Computed values

crystal & symmetry & case & theory & remark & result & experiment \\
\hline
B4 magnesium sulfide & - & - & DFT-PBEsol & - & lowest q = 0 optical phonon frequency ν$_{opt}$ (minus sign if imaginary) 85.29 cm-1; average κ$_{L}$ at room temperature 29.27 W m-1 K-1; lattice thermal conductivity κ$_{⊥}$ (normal to c) at room temperature 28.81 W m-1 K-1; κ$_{L}$,c(300 K) 30.18 W m-1 K-1; directionally averaged lattice thermal conductivity at room temperature without isotope scattering 30.57 W m-1 K-1 & - \\
MnP-type iron monophosphide & - & - & DFT-r2SCAN & - & average volume per atom 11.3 Å³/atom & volume = 11.80 Å³/atom (diffraction) \\
MgCN2 & R-3m & - & DD-r2SCANH & - & DD-r2SCANH minimum direct gap minus fundamental gap 0.70 eV & - \\
NaPdAg & Imma, orthorhombic & - & DFT-r2SCAN & - & crystallographic density D$_{x}$ 6.85 g/cm3; decomposition energy ΔE$_{d}$ (compound minus competing phases) -11 meV atom⁻¹; energy of cohesion 2.84 eV per atom; D(E$_{F}$) 0.28 per eV per atom & - \\
Ni2B6O11 & P3121 & - & r2SCAN+U & - & formation enthalpy -2.34 eV per atom & - \\
ScAlP2 & P-4m2 & - & DFT-PBEsol & without LO-TO splitting & top zone-centre optical mode 385 cm-1 & - \\
CeSbN & P4/nmm, tetragonal & - & DFT-r2SCAN & - & room-temperature resistivity 19.6 uOhm cm & - \\
Na$_{2}$LaBiS$_{4}$ & C2, monoclinic & - & HSE06+D3 & - & formation enthalpy -1.49 eV per atom & - \\
RaHfS$_{3}$ & I4/mcm, tetragonal & gap: HSE06, wavelength: 589, thickness: 500 & an independent-particle absorption spectrum (r2SCAN+rVV10, shifted to HSE06's gap) & - & calculated offset of the absorption edge above E$_{g}$ 0.21 eV; real part of the complex refractive index at 589 nm 3.29; Δn(589 nm) 0.012 & - \\
Ga$_{2}$AlNAs$_{2}$ & I-4m2, tetragonal & - & DFT-PBEsol & - & lowest q = 0 optical phonon frequency ν$_{opt}$ (minus sign if imaginary) 71.09 cm-1 & - \\
WSSe & P3m1, trigonal & - & DFT-PBE & - & calculated minimum direct band gap 1.081 eV & WSSe (alloy, P63/mmc): optical gap = 1.77 eV (1 layer, micro-photoluminescence peak) \\
LiTiCoSn & F-43m & - & r2SCAN+rVV10, averaged at 300 K & - & average hole effective mass 1.43 m₀ & - \\
Re$_{2}$Ni$_{2}$Ir & P2$_{1}$/m, monoclinic & - & DFT-r2SCAN & - & bulk modulus 334 GPa & - \\
V$_{2}$B$_{3}$ & Cmcm, orthorhombic & - & DFT-r2SCAN & - & flat-surface solar absorptance 41 %; plasmonic quality factor −ε$_{1}$/ε$_{2}$ at 450 nm 0.00; reflectance R at λ = 450 nm 50 %; absolute reflectance anisotropy between polarizations at 450 nm 5 points & - \\
BaCdAsH & P3m1, trigonal & - & DFT-r2SCAN & - & formation enthalpy -0.80 eV per atom & - \\
calcium chlorite & Ccce, orthorhombic & - & DFT-r2SCAN & - & high-frequency dielectric constant 3.06 & - \\
indium(I) chloride & Fm-3m, cubic & - & DD-r2SCANH with spin-orbit coupling & - & calculated VBM–CBM gap 2.27 eV & - \\
V$_{3}$W & Fm-3m, cubic & - & PET-OMAD-S (machine-learned potential) & - & average volume per atom 13.6 Å³/atom & - \\
half-Heusler TiCoSb & F-43m & +1.2% biaxial strain in the (001) plane & DFT-PBEsol & - & lowest q = 0 optical phonon frequency ν$_{opt}$ (minus sign if imaginary) 226.1 cm-1; average κ$_{L}$ at room temperature 21.97 W m-1 K-1; lattice thermal conductivity κ$_{⊥}$ (normal to c) at room temperature 21.57 W m-1 K-1; κ$_{L}$,c(300 K) 22.77 W m-1 K-1; directionally averaged lattice thermal conductivity at room temperature without isotope scattering 22.51 W m-1 K-1 & unstrained TiCoSb (F-43m): thermal conductivity = 24 W/(m K) (polycrystal, 300 K, measured total), thermal conductivity = 25 W/(m K) (300 K), thermal conductivity = 19 W/(m K) (polycrystal, 295 K) \\
lithium bifluoride & R-3m, rhombohedral & - & DFT-r2SCAN & - & modulus of rigidity 19 GPa; Young modulus 50 GPa & - \\
Pb2PoTe & R-3m & - & r2SCAN+rVV10 & - & formation enthalpy -0.41 eV per atom & - \\
fcc lithium & - & (110) plane strained biaxially by +3.6% & DFT-r2SCAN & - & e-ph coupling constant 0.339; electron mean free path λ (300 K) 12.95 nm & unstrained Li (phase not stated): electron–phonon coupling constant = 0.4 (recommended thermodynamic lambda) \\
Mg2SiO4 & Fd-3m & at 2.5 GPa & HSE06@PBE & - & calculated VBM–CBM gap 7.09 eV & Mg2SiO4 (forsterite, olivine, Pnma) at ambient pressure: band gap = 8.8 eV (approximate) \\
GdAuIn & P-62m, hexagonal & - & DFT-r2SCAN & - & magnetization M 0.00 μ_B/atom & - \\
molybdenum trioxide & P6$_{3}$/m, hexagonal & - & r2SCAN+rVV10 & - & crystallographic density D$_{x}$ 3.99 g/cm3; decomposition energy ΔE$_{d}$ (compound minus competing phases) 57 meV atom⁻¹; energy of cohesion 5.67 eV per atom & MoO3 (orthorhombic, Pnma): density = 4.692 g/cm³; MoO3 (rhombic, Pnma): cohesive energy = 5.5367 eV per atom (0 K) \\
LiLu2Te3 & Immm & - & DFT-PBEsol & - & product λ⟨ω²⟩ of EPC constant and mean square phonon frequency 41 meV²; logarithmic average phonon frequency ω$_{log}$ 8.1 meV & - \\
4H-SiC & P63mc & -0.8% uniaxial strain along [0001] & DFT-PBEsol & - & static relative permittivity 10.6 & SiC (4H, P63mc): static permittivity = 10 (298 K, undoped) \\
Sr$_{2}$ZnO$_{2}$Br$_{2}$ & I4/mmm, tetragonal & - & r2SCAN+rVV10 & - & calculated VBM–CBM gap 2.22 eV & - \\
Cs$_{2}$CaI$_{2}$Cl$_{2}$ & I4/mmm, tetragonal & - & DFT-r2SCAN & - & formation enthalpy -2.22 eV per atom & - \\
ScNi$_{2}$ & Fd-3m, cubic & - & DFT-PBE & - & crystallographic density D$_{x}$ 6.52 g/cm3; decomposition energy ΔE$_{d}$ (compound minus competing phases) -65 meV atom⁻¹; energy of cohesion 5.07 eV per atom; D(E$_{F}$) 0.70 per eV per atom & - \\
BeGeN$_{2}$ & P-3m1, trigonal & - & r2SCAN+rVV10 & - & magnetization M 0.00 μ_B/atom & - \\
chlorargyrite (silver chloride) & - & - & DFT-HSE06 & - & calculated VBM–CBM gap 2.41 eV & band gap = 3.2 eV (indirect) \\